Simulation summary

| formula | symmetry | measured | functional | result |
|---|---|---|---|---|
| tetragonal MnFeSbO6 | P42nm, No. 102 | - | r²SCAN+rVV10 | site magnetic moment (max.) 3.88 μ_B; saturation magnetisation μ_0M_s 0.00 T; E(lowest non-FM order) − E(FM) -21 meV per magnetic atom |
| thortveitite-type YPS | - | density 4.02 g/cm³ (β, theoretical (X-ray) density), a = 6.875, b = 8.97, c = 4.721 Å (powder diffraction, on the paper's own axes) | PBE | density 3.919 g/cm³; average nearest-neighbour interatomic distance 1.755 Å; cell parameter a 6.917 Å; b 9.065 Å; c 4.780 Å; conventional unit-cell parameter β 102.0 degrees |